kagome Fe3Sn2 (No. 166) by RPBE -> compressional wave velocity vp 4.53 km s⁻¹, transverse sound velocity 2.59 km s⁻¹, TD 334 K
glassy Si0.79B0.21OxNy (N/(N+O) = 0.2) by r²SCAN+rVV10 (remark: a learned potential made the glass; the cells have voids) -> P-wave velocity VP 6.40 km s⁻¹, transverse sound velocity 3.72 km s⁻¹
glassy B0.62Ca0.21Si0.17OxNy (N/(N+O) = 0.32) by r²SCAN+rVV10 (remark: a learned potential made the glass) -> P-wave velocity VP 6.25 km s⁻¹, transverse sound velocity 3.42 km s⁻¹
glassy Si0.6B0.32Al0.08OxNy (N/(N+O) = 0.5) by r²SCAN+rVV10 (remark: a learned potential made the glass) -> P-wave velocity VP 8.03 km s⁻¹, transverse sound velocity 4.60 km s⁻¹
B20 FeGe (P213) by AM05 -> compressional wave velocity vp 6.09 km s⁻¹, transverse sound velocity 3.38 km s⁻¹, TD 489 K; vs lab value: Debye temperature = 390 K (cubic B20, single crystal, calorimetric, low-temperature specific heat)
half-Heusler niobium iron antimonide by PBEsol -> compressional wave velocity vp 5.84 km s⁻¹, transverse sound velocity 3.15 km s⁻¹, TD 405 K; vs lab value: Debye temperature = 375 K (polycrystal, calorimetric, C/T vs T² fit below 11 K)
wurtzite zinc oxide (No. 186) by rev-vdW-DF2 -> compressional wave velocity vp 5.83 km s⁻¹, transverse sound velocity 2.70 km s⁻¹, TD 393 K; vs lab value: longitudinal speed of sound = 6.4 km/s (300 K), transverse speed of sound = 2.84 km/s (Voigt-Reuss-Hill average of measured elastic constants), Debye temperature = 416 K (wurtzite, calorimetric, low-temperature limit)
glassy Si0.61Ca0.15Mg0.13B0.11OxNy (N/(N+O) = 0.45) by r²SCAN+rVV10 (remark: a learned potential made the glass) -> P-wave velocity VP 7.25 km s⁻¹, transverse sound velocity 4.05 km s⁻¹